Computed values

Calculations on BaCCuF2O3 (space group Pbcm) with r2SCAN with spin–orbit coupling yield a spin magnetisation of 0.12 T.

With r2SCAN with spin–orbit coupling, we obtain for Mn3Si2V3 (space group R32) a spin magnetisation of 0.31 T.

With r2SCAN with spin–orbit coupling, we obtain for CrNi2Pd6 (space group C2/m) a spin magnetisation of 0.06 T.

With r2SCAN with spin–orbit coupling, we obtain for Co2IrNi (space group P2/m) a spin magnetisation of 1.24 T.

Calculations on CoFeGa2Rh4 (space group P4/mmm) with r2SCAN with spin–orbit coupling yield a spin magnetisation of 0.79 T.

With r2SCAN with spin–orbit coupling, we obtain for CoNi (space group Pnma) a spin magnetisation of 1.41 T. Experimentally, CoNi (alloy, Fm-3m) has a saturation moment per atom of 1.235 μB (magnetic induction).

With r2SCAN with spin–orbit coupling, we obtain for Co5Ni5Pt2 (space group C2/m) a spin magnetisation of 1.17 T.

Calculations on C4FeLa3 (space group C2/m) with r2SCAN with spin–orbit coupling yield a spin magnetisation of 0.06 T.

Calculations on As2Ni6Sr (space group P4/mmm) with r2SCAN with spin–orbit coupling yield a spin magnetisation of 0.17 T.

Calculations on TaFeNiRh (space group Pmmm) with r2SCAN with spin–orbit coupling yield a spin magnetisation of 0.41 T.

With r2SCAN with spin–orbit coupling, we obtain for Fe7Ta2 (space group Fmmm) a spin magnetisation of 1.52 T.

Calculations on FeNi2Pt (space group P4/mmm) with r2SCAN with spin–orbit coupling yield a spin magnetisation of 1.24 T.